Computed values

According to a hybrid's calculation of manganese's light (HSE06 ΔSCF on r²SCAN+U's structure, scaled to measurement), tetragonal Li₂CaGeO₄ in No. 121 has a photon energy of Mn(II) emission of 2.32 eV.

According to a hybrid's calculation of manganese's light (HSE06 ΔSCF on r²SCAN+U's structure, scaled to measurement), orthorhombic CaSnTeO₆ in No. 33 has a photon energy of Mn(II) emission of 2.16 eV.

According to a hybrid's calculation of manganese's light (HSE06 ΔSCF on r²SCAN+U's structure, scaled to measurement), double perovskite Sr₂CdWO₆ in No. 14 has a photon energy of Mn(II) emission of 1.9 eV.

According to a hybrid's calculation of manganese's light (HSE06 ΔSCF on r²SCAN+U's structure, scaled to measurement), tetragonal Ca₂Cd₂ZrSi₃O₁₂ in No. 142 has a photon energy of Mn(II) emission of 1.62 eV.

According to a hybrid's calculation of manganese's light (HSE06 ΔSCF on r²SCAN+U's structure, scaled to measurement), tetragonal ordered Mg₀.₅Zn₀.₅S in No. 115 has a photon energy of Mn(II) emission of 2.158 eV.

At the a hybrid's calculation of manganese's light (HSE06 ΔSCF on r²SCAN+U's structure, scaled to measurement) level, orthorhombic SrMgF₄ in No. 36 shows a photon energy of Mn(II) emission of 2.007 eV.

At the a hybrid's calculation of manganese's light (HSE06 ΔSCF on r²SCAN+U's structure, scaled to measurement) level, olivine-type CaYGaO₄ shows a photon energy of Mn(II) emission of 2.27 eV.

At the a hybrid's calculation of manganese's light (HSE06 ΔSCF on r²SCAN+U's structure, scaled to measurement) level, trigonal Mg₂Ga₂Te₂S₃ in No. 164 shows a photon energy of Mn(II) emission of 1.755 eV.

According to a hybrid's calculation of manganese's light (HSE06 ΔSCF on r²SCAN+U's structure, scaled to measurement), monoclinic Ba₂Ca(BO₃)₂ in No. 12 has a photon energy of Mn(II) emission of 2.05 eV.

At the a hybrid's calculation of manganese's light (HSE06 ΔSCF on r²SCAN+U's structure, scaled to measurement) level, CaZr(BO3)2 in R-3 shows a photon energy of Mn(II) emission of 2.319 eV.

According to a hybrid's calculation of manganese's light (HSE06 ΔSCF on r²SCAN+U's structure, scaled to measurement), MgAl2O4 spinel in Fd-3m has a photon energy of Mn(II) emission of 2.377 eV.

According to a hybrid's calculation of manganese's light (HSE06 ΔSCF on r²SCAN+U's structure, scaled to measurement), CdSiN2 in Pna21 has a photon energy of Mn(II) emission of 2.19 eV.